* TiNbGe (P3m1): vdW-DF-cx average volume per atom 17.2 Å³/atom
* BeMgTe3Zn (P3m1): DFT-PBE directionally averaged hole effective mass (harmonic mean) 0.317 m_0, G_VRH 20.19 GPa, Hill Young's modulus EH 52.35 GPa, second-order elastic constant C11 71.98 GPa, second-order elastic constant C12 27.65 GPa
* Cl5Fe3O (Cm): r2SCAN+rVV10 (remark: the magnetic order is undecided) net spin moment 0.48 μB per atom
* AlTi (Pnma), in the unit cell of TiSi: DFT-PBEsol average nearest-neighbor distance 2.488 angstrom, Al-site bond length averaged over the 9 nearest neighbours 2.562 angstrom
* BeO3Si (C222_1): r2SCAN0 calculated band gap Eg 9.26 eV
* KPt2Se3 (R-3m): DFT-r2SCAN volumetric mass density 7.16 g cm⁻³, ΔE vs. competing phases -58 meV per atom, E_coh per atom 4.05 eV/atom
* NbRu2Ir (P4/mmm): DFT-PBEsol average volume per atom 14.4 Å³/atom
* W (Im-3m): DFT-PBE DOS within ~0.2 eV of EF 0.446 states/eV per atom, mean Fermi velocity ⟨vF⟩ 8.023 10⁵ m/s, Drude plasma energy ħω_p averaged over directions 7.678 eV, product of resistivity and electron mean free path, averaged over directions 8.276 10⁻¹⁶ Ω m²; vs experimental value: plasma energy 6.41 eV (Drude fit by eye to infrared optical constants); W (Im-3m): product of resistivity and mean free path 10.1 10⁻¹⁶ Ω m² (film, by Fuchs' model, Fuchs-Sondheimer fit of resistivity against thickness)